{"compound": "Ba2MnTeSe2", "space_group": "Pnma, orthorhombic", "method": "r2SCAN+rVV10", "heat capacity C_v at 50 K [J/(mol K)]": 75.0, "heat capacity C_v at 100 K [J/(mol K)]": 119.4, "heat capacity C_v at 200 K [J/(mol K)]": 140.4, "heat capacity C_v at 298 K [J/(mol K)]": 145.2, "heat capacity C_v at 600 K [J/(mol K)]": 148.8, "heat capacity C_v at 1000 K [J/(mol K)]": 149.4}
{"compound": "DyCo2B2", "space_group": "I4/mmm, tetragonal", "method": "DFT (r2SCAN)", "heat capacity C_v at 50 K [J/(mol K)]": 16.0, "heat capacity C_v at 100 K [J/(mol K)]": 42.0, "heat capacity C_v at 200 K [J/(mol K)]": 77.5, "heat capacity C_v at 298 K [J/(mol K)]": 96.5, "heat capacity C_v at 600 K [J/(mol K)]": 116.0, "heat capacity C_v at 1000 K [J/(mol K)]": 121.5}
{"compound": "CoGa(BO3)2", "space_group": "R-3, rhombohedral", "method": "r2SCAN+U", "heat capacity C_v at 50 K [J/(mol K)]": 7, "heat capacity C_v at 100 K [J/(mol K)]": 36, "heat capacity C_v at 200 K [J/(mol K)]": 102, "heat capacity C_v at 298 K [J/(mol K)]": 145, "heat capacity C_v at 600 K [J/(mol K)]": 207, "heat capacity C_v at 1000 K [J/(mol K)]": 232}
{"compound": "ordered Sn0.25Ge0.75", "space_group": "P-4m2, tetragonal", "method": "DFT (r2SCAN)", "heat capacity C_v at 50 K [J/(mol K)]": 7.7, "heat capacity C_v at 100 K [J/(mol K)]": 15.5, "heat capacity C_v at 200 K [J/(mol K)]": 21.7, "heat capacity C_v at 298 K [J/(mol K)]": 23.4, "heat capacity C_v at 600 K [J/(mol K)]": 24.5, "heat capacity C_v at 1000 K [J/(mol K)]": 24.8}
{"compound": "V2CP MAX phase", "space_group": "P63/mmc", "method": "DFT (r2SCAN)", "heat capacity C_v at 50 K [J/(mol K)]": 3.6, "heat capacity C_v at 100 K [J/(mol K)]": 24.0, "heat capacity C_v at 200 K [J/(mol K)]": 58.8, "heat capacity C_v at 298 K [J/(mol K)]": 76.0, "heat capacity C_v at 600 K [J/(mol K)]": 92.4, "heat capacity C_v at 1000 K [J/(mol K)]": 97.2}
{"compound": "TeOF2", "space_group": "P21, monoclinic", "method": "r2SCAN+rVV10", "heat capacity C_v at 50 K [J/(mol K)]": 20.8, "heat capacity C_v at 100 K [J/(mol K)]": 42.8, "heat capacity C_v at 200 K [J/(mol K)]": 68.8, "heat capacity C_v at 298 K [J/(mol K)]": 81.6, "heat capacity C_v at 600 K [J/(mol K)]": 94.0, "heat capacity C_v at 1000 K [J/(mol K)]": 97.6}
{"compound": "PrCo2Ge2", "space_group": "I4/mmm", "method": "DFT (r2SCAN)", "heat capacity C_v at 50 K [J/(mol K)]": 32.0, "heat capacity C_v at 100 K [J/(mol K)]": 76.0, "heat capacity C_v at 200 K [J/(mol K)]": 108.0, "heat capacity C_v at 298 K [J/(mol K)]": 116.5, "heat capacity C_v at 600 K [J/(mol K)]": 122.5, "heat capacity C_v at 1000 K [J/(mol K)]": 124.0}
{"compound": "La3SbO3", "space_group": "C2/m, monoclinic", "method": "DFT (r2SCAN)", "heat capacity C_v at 50 K [J/(mol K)]": 50.4, "heat capacity C_v at 100 K [J/(mol K)]": 98.7, "heat capacity C_v at 200 K [J/(mol K)]": 142.1, "heat capacity C_v at 298 K [J/(mol K)]": 157.5, "heat capacity C_v at 600 K [J/(mol K)]": 170.1, "heat capacity C_v at 1000 K [J/(mol K)]": 172.9}
{"compound": "InGaTeO6", "space_group": "P-31c, trigonal", "method": "DFT (r2SCAN)", "heat capacity C_v at 50 K [J/(mol K)]": 19.8, "heat capacity C_v at 100 K [J/(mol K)]": 59.4, "heat capacity C_v at 200 K [J/(mol K)]": 124.2, "heat capacity C_v at 298 K [J/(mol K)]": 162.9, "heat capacity C_v at 600 K [J/(mol K)]": 205.2, "heat capacity C_v at 1000 K [J/(mol K)]": 216.9}
{"compound": "ZnCo3F8", "space_group": "C222, orthorhombic", "method": "r2SCAN+U", "heat capacity C_v at 50 K [J/(mol K)]": 46, "heat capacity C_v at 100 K [J/(mol K)]": 120, "heat capacity C_v at 200 K [J/(mol K)]": 218, "heat capacity C_v at 298 K [J/(mol K)]": 257, "heat capacity C_v at 600 K [J/(mol K)]": 288, "heat capacity C_v at 1000 K [J/(mol K)]": 295}
{"compound": "YAg2ScO4", "space_group": "P-3m1, trigonal", "method": "DFT (r2SCAN)", "heat capacity C_v at 50 K [J/(mol K)]": 44.0, "heat capacity C_v at 100 K [J/(mol K)]": 81.6, "heat capacity C_v at 200 K [J/(mol K)]": 136.8, "heat capacity C_v at 298 K [J/(mol K)]": 164.0, "heat capacity C_v at 600 K [J/(mol K)]": 188.8, "heat capacity C_v at 1000 K [J/(mol K)]": 196.0}
{"compound": "SmScO3", "space_group": "Pnma", "method": "DFT (r2SCAN)", "heat capacity C_v at 50 K [J/(mol K)]": 15.0, "heat capacity C_v at 100 K [J/(mol K)]": 40.0, "heat capacity C_v at 200 K [J/(mol K)]": 79.5, "heat capacity C_v at 298 K [J/(mol K)]": 99.0, "heat capacity C_v at 600 K [J/(mol K)]": 117.0, "heat capacity C_v at 1000 K [J/(mol K)]": 122.0}
{"compound": "K2PdSe2", "space_group": "Immm", "method": "r2SCAN+rVV10", "heat capacity C_v at 50 K [J/(mol K)]": 50.5, "heat capacity C_v at 100 K [J/(mol K)]": 92.5, "heat capacity C_v at 200 K [J/(mol K)]": 115.0, "heat capacity C_v at 298 K [J/(mol K)]": 120.0, "heat capacity C_v at 600 K [J/(mol K)]": 123.5, "heat capacity C_v at 1000 K [J/(mol K)]": 124.5}
{"compound": "Zn2MnPd2O8", "space_group": "C2/m, monoclinic", "method": "DFT (r2SCAN)", "heat capacity C_v at 50 K [J/(mol K)]": 30, "heat capacity C_v at 100 K [J/(mol K)]": 86, "heat capacity C_v at 200 K [J/(mol K)]": 182, "heat capacity C_v at 298 K [J/(mol K)]": 239, "heat capacity C_v at 600 K [J/(mol K)]": 298, "heat capacity C_v at 1000 K [J/(mol K)]": 315}
{"compound": "K3PdH5", "space_group": "P4/mbm", "method": "DFT (r2SCAN)", "heat capacity C_v at 50 K [J/(mol K)]": 56.7, "heat capacity C_v at 100 K [J/(mol K)]": 90.9, "heat capacity C_v at 200 K [J/(mol K)]": 122.4, "heat capacity C_v at 298 K [J/(mol K)]": 144.9, "heat capacity C_v at 600 K [J/(mol K)]": 184.5, "heat capacity C_v at 1000 K [J/(mol K)]": 205.2}
{"compound": "RbClO3", "space_group": "R3m", "method": "DFT (r2SCAN)", "heat capacity C_v at 50 K [J/(mol K)]": 40.5, "heat capacity C_v at 100 K [J/(mol K)]": 63.5, "heat capacity C_v at 200 K [J/(mol K)]": 81.5, "heat capacity C_v at 298 K [J/(mol K)]": 93.5, "heat capacity C_v at 600 K [J/(mol K)]": 112.5, "heat capacity C_v at 1000 K [J/(mol K)]": 120.0, "experiment": "heat capacity = 103.2 J/(mol K) (298 K)"}
{"compound": "Tl6SeI4", "space_group": "P4/mnc", "method": "r2SCAN+rVV10", "heat capacity C_v at 50 K [J/(mol K)]": 219, "heat capacity C_v at 100 K [J/(mol K)]": 257, "heat capacity C_v at 200 K [J/(mol K)]": 270, "heat capacity C_v at 298 K [J/(mol K)]": 273, "heat capacity C_v at 600 K [J/(mol K)]": 274, "heat capacity C_v at 1000 K [J/(mol K)]": 274}
{"compound": "CsKCa2Sb2", "space_group": "P4mm", "method": "r2SCAN+rVV10", "heat capacity C_v at 50 K [J/(mol K)]": 81.0, "heat capacity C_v at 100 K [J/(mol K)]": 120.6, "heat capacity C_v at 200 K [J/(mol K)]": 141.0, "heat capacity C_v at 298 K [J/(mol K)]": 145.8, "heat capacity C_v at 600 K [J/(mol K)]": 148.8, "heat capacity C_v at 1000 K [J/(mol K)]": 149.4}
{"compound": "YbB2O4", "space_group": "Pbcn, orthorhombic", "method": "DFT (r2SCAN)", "heat capacity C_v at 50 K [J/(mol K)]": 25.9, "heat capacity C_v at 100 K [J/(mol K)]": 52.5, "heat capacity C_v at 200 K [J/(mol K)]": 84.7, "heat capacity C_v at 298 K [J/(mol K)]": 106.4, "heat capacity C_v at 600 K [J/(mol K)]": 143.5, "heat capacity C_v at 1000 K [J/(mol K)]": 161.0}
{"compound": "Pb2CdO2Br2", "space_group": "C2/m, monoclinic", "method": "r2SCAN+rVV10", "heat capacity C_v at 50 K [J/(mol K)]": 77.0, "heat capacity C_v at 100 K [J/(mol K)]": 115.5, "heat capacity C_v at 200 K [J/(mol K)]": 148.4, "heat capacity C_v at 298 K [J/(mol K)]": 160.3, "heat capacity C_v at 600 K [J/(mol K)]": 170.8, "heat capacity C_v at 1000 K [J/(mol K)]": 172.9}
{"compound": "LiMnF4", "space_group": "P21/c, monoclinic", "method": "r2SCAN+U", "heat capacity C_v at 50 K [J/(mol K)]": 17.4, "heat capacity C_v at 100 K [J/(mol K)]": 54.6, "heat capacity C_v at 200 K [J/(mol K)]": 102.0, "heat capacity C_v at 298 K [J/(mol K)]": 123.0, "heat capacity C_v at 600 K [J/(mol K)]": 141.6, "heat capacity C_v at 1000 K [J/(mol K)]": 147.0}
{"compound": "CaMoSiO5", "space_group": "C2/c, monoclinic", "method": "r2SCAN+U", "heat capacity C_v at 50 K [J/(mol K)]": 19.2, "heat capacity C_v at 100 K [J/(mol K)]": 56.0, "heat capacity C_v at 200 K [J/(mol K)]": 110.4, "heat capacity C_v at 298 K [J/(mol K)]": 141.6, "heat capacity C_v at 600 K [J/(mol K)]": 179.2, "heat capacity C_v at 1000 K [J/(mol K)]": 192.0}
{"compound": "TeSe2", "space_group": "P21", "method": "r2SCAN+rVV10", "heat capacity C_v at 50 K [J/(mol K)]": 36.9, "heat capacity C_v at 100 K [J/(mol K)]": 58.2, "heat capacity C_v at 200 K [J/(mol K)]": 69.6, "heat capacity C_v at 298 K [J/(mol K)]": 72.3, "heat capacity C_v at 600 K [J/(mol K)]": 74.1, "heat capacity C_v at 1000 K [J/(mol K)]": 74.7}
{"compound": "PbTiO3", "space_group": "R-3", "method": "r2SCAN+rVV10", "heat capacity C_v at 50 K [J/(mol K)]": 23.0, "heat capacity C_v at 100 K [J/(mol K)]": 45.5, "heat capacity C_v at 200 K [J/(mol K)]": 80.0, "heat capacity C_v at 298 K [J/(mol K)]": 98.5, "heat capacity C_v at 600 K [J/(mol K)]": 116.5, "heat capacity C_v at 1000 K [J/(mol K)]": 121.5, "experiment": "PbTiO3 (P4mm): heat capacity = 106 J/(mol K) (single crystal, 298 K, DSC over 298-1273 K)"}
{"compound": "KGdTe2", "space_group": "R-3m", "method": "r2SCAN+rVV10", "heat capacity C_v at 50 K [J/(mol K)]": 53.2, "heat capacity C_v at 100 K [J/(mol K)]": 83.6, "heat capacity C_v at 200 K [J/(mol K)]": 95.2, "heat capacity C_v at 298 K [J/(mol K)]": 97.6, "heat capacity C_v at 600 K [J/(mol K)]": 99.2, "heat capacity C_v at 1000 K [J/(mol K)]": 99.6}
{"compound": "K2C2O4·H2O", "space_group": "C2/c, monoclinic", "method": "DFT (r2SCAN)", "heat capacity C_v at 50 K [J/(mol K)]": 51, "heat capacity C_v at 100 K [J/(mol K)]": 99, "heat capacity C_v at 200 K [J/(mol K)]": 141, "heat capacity C_v at 298 K [J/(mol K)]": 167, "heat capacity C_v at 600 K [J/(mol K)]": 213, "heat capacity C_v at 1000 K [J/(mol K)]": 240}
{"compound": "MgZnSnO4", "space_group": "Imma, orthorhombic", "method": "DFT (r2SCAN)", "heat capacity C_v at 50 K [J/(mol K)]": 14.7, "heat capacity C_v at 100 K [J/(mol K)]": 45.5, "heat capacity C_v at 200 K [J/(mol K)]": 101.5, "heat capacity C_v at 298 K [J/(mol K)]": 132.3, "heat capacity C_v at 600 K [J/(mol K)]": 161.7, "heat capacity C_v at 1000 K [J/(mol K)]": 170.1}
{"compound": "CaMnO3", "space_group": "Pnma", "method": "r2SCAN+U", "heat capacity C_v at 50 K [J/(mol K)]": 7.0, "heat capacity C_v at 100 K [J/(mol K)]": 31.5, "heat capacity C_v at 200 K [J/(mol K)]": 73.5, "heat capacity C_v at 298 K [J/(mol K)]": 95.0, "heat capacity C_v at 600 K [J/(mol K)]": 115.5, "heat capacity C_v at 1000 K [J/(mol K)]": 121.5}
{"compound": "Sc2S3", "space_group": "Pnma", "method": "DFT (r2SCAN)", "heat capacity C_v at 50 K [J/(mol K)]": 21.5, "heat capacity C_v at 100 K [J/(mol K)]": 61.0, "heat capacity C_v at 200 K [J/(mol K)]": 100.0, "heat capacity C_v at 298 K [J/(mol K)]": 112.5, "heat capacity C_v at 600 K [J/(mol K)]": 121.5, "heat capacity C_v at 1000 K [J/(mol K)]": 123.5}
{"compound": "Er2OS2", "space_group": "P21/c", "method": "DFT (r2SCAN)", "heat capacity C_v at 50 K [J/(mol K)]": 28.0, "heat capacity C_v at 100 K [J/(mol K)]": 62.5, "heat capacity C_v at 200 K [J/(mol K)]": 97.0, "heat capacity C_v at 298 K [J/(mol K)]": 110.0, "heat capacity C_v at 600 K [J/(mol K)]": 120.5, "heat capacity C_v at 1000 K [J/(mol K)]": 123.0}
{"compound": "BiTiNbO6", "space_group": "P1, triclinic", "method": "DFT (r2SCAN)", "heat capacity C_v at 50 K [J/(mol K)]": 30.6, "heat capacity C_v at 100 K [J/(mol K)]": 76.5, "heat capacity C_v at 200 K [J/(mol K)]": 140.4, "heat capacity C_v at 298 K [J/(mol K)]": 173.7, "heat capacity C_v at 600 K [J/(mol K)]": 207.9, "heat capacity C_v at 1000 K [J/(mol K)]": 218.7}
{"compound": "MnCoAl2", "space_group": "P4/mmm, tetragonal", "method": "DFT (r2SCAN)", "heat capacity C_v at 50 K [J/(mol K)]": 8.4, "heat capacity C_v at 100 K [J/(mol K)]": 37.6, "heat capacity C_v at 200 K [J/(mol K)]": 74.0, "heat capacity C_v at 298 K [J/(mol K)]": 86.8, "heat capacity C_v at 600 K [J/(mol K)]": 96.4, "heat capacity C_v at 1000 K [J/(mol K)]": 98.4}